First-principles data

formula & space group & case & lab value & method & result \\
\hline
intermetallic Zr$_2$Pd$_2$Sn & P4/mbm & - & - & DFT-PBEsol & DOS within ~0.2 eV of E$_F$ 0.490 states/eV per atom; G$_{VRH}$ 50.86 GPa; aggregate Young's modulus Y (VRH) 136.8 GPa; elastic stiffness constant C$_{11}$ 208.7 GPa; elastic stiffness constant C$_{12}$ 114.0 GPa; elastic stiffness constant C$_{13}$ 123.5 GPa \\
titanium tantalum silicide (TiTaSi$_2$) & P2/m & - & - & DFT (LDA) & DOS within ~0.2 eV of E$_F$ 0.726 states/eV per atom; ⟨v$_F$⟩ 4.430 10⁵ m/s \\
intermetallic TaIrRhAl & I$\bar{4}$m2 & - & - & DFT-r2SCAN & DOS within ~0.2 eV of E$_F$ 0.285 states/eV per atom; ⟨v$_F$⟩ 3.736 10⁵ m/s; free-carrier plasma energy averaged over all directions 3.031 eV; ħω_p,ab 2.147 eV; c-axis Drude plasma frequency 4.283 eV; direction-averaged resistivity scaling figure of merit (ρ$_{0λ}$) 30.59 10⁻¹⁶ Ω m² \\
SnNS3 & R-3 & - & - & SOGGA & DOS within ~0.2 eV of E$_F$ 0.236 states/eV per atom \\
L10 CoPt & - & -1.2% uniaxial deformation along [110] & CoPt (P4/mmm): ordered moment 1.7 μB (for Co, on a powder) & DFT-HSE06 & DOS within ~0.2 eV of E$_F$ 0.392 states/eV per atom; near-E$_F$ spin polarization -43.59 %; max. atomic spin moment m$_s$ 2.357 μ_B \\
D019 MoCo$_3$ & P6$_3$/mmc & (0001) biaxial strain, ε = +1% & - & DFT-PBEsol & DOS within ~0.2 eV of E$_F$ 0.825 states/eV per atom; near-E$_F$ spin polarization -2.43 %; max. atomic spin moment m$_s$ 0.314 μ_B; strain energy per atom 3.963 meV atom⁻¹; mean in-plane stress (negative in compression) 5.697 GPa \\
MoC2 & P6/mmm & on the lattice of MoB2 & - & DFT-HSE06 & DOS within ~0.2 eV of E$_F$ 0.578 states/eV per atom; ⟨v$_F$⟩ 7.520 10⁵ m/s \\
Nb2S3Te & - & sheet & - & mBEEF & DOS within ~0.2 eV of E$_F$ 0.734 states/eV per atom \\